NiCo₃ (space group Pm3̄m, No. 221)
functional: MACE-MPA-0 (machine-learned potential)
volume: 10.9 Å³ per atom

L12 Mn₃Rh (space group Pm3̄m, No. 221)
functional: DFT (r2SCAN)
volume: 14.1 Å³ per atom

Ba2Al2Se5 (space group C2/c)
functional: r2SCAN+rVV10
volume: 29.0 Å³ per atom

CuIn₂AsTe₂ (space group I4̄m2, No. 119)
functional: r2SCAN+D3(BJ)-ATM
volume: 29.3 Å³ per atom

ErH3 (space group P-3c1)
functional: DFT (r2SCAN)
volume: 9.1 Å³ per atom

TiMo2Se2S4 (space group P3m1)
functional: r2SCAN+rVV10
volume: 19.8 Å³ per atom

TiNi₄Ga (space group C2/m, No. 12)
functional: DFT (r2SCAN)
volume: 11.7 Å³ per atom

RhCu₂Al₄ (space group Cmmm, No. 65)
functional: DFT (r2SCAN)
volume: 14.2 Å³ per atom

Sr2Ag (space group I4/mcm)
functional: DFT (r2SCAN)
volume: 38.2 Å³ per atom

LaMo(PO₄)₂ (space group P3̄m1, No. 164)
functional: r2SCAN+U
volume: 13.5 Å³ per atom

TiCo2 (space group I41/amd)
functional: PET-OMat-S (machine-learned potential)
volume: 12.0 Å³ per atom
measured: TiCo2 (Fd-3m): volume 12.55 Å³/atom (diffraction)

Rh₃In₂S₂ shandite
functional: DFT (r2SCAN)
volume: 17.9 Å³ per atom

Ba₂Au₃Zn₅ (space group Ibam, No. 72)
functional: DFT (r2SCAN)
volume: 22.4 Å³ per atom

Ca₃Mg₇In₄ (space group C2/m, No. 12)
functional: DFT (r2SCAN)
volume: 26.0 Å³ per atom

Sr(ClO₄)₂·9H₂O (space group Cmcm, No. 63)
functional: r2SCAN+rVV10
volume: 8.9 Å³ per atom

La₂Cu₂PbSn (space group P6̄m2, No. 187), (0001)-plane biaxial strain: +0.8%
functional: DFT (r2SCAN)
volume: 25.7 Å³ per atom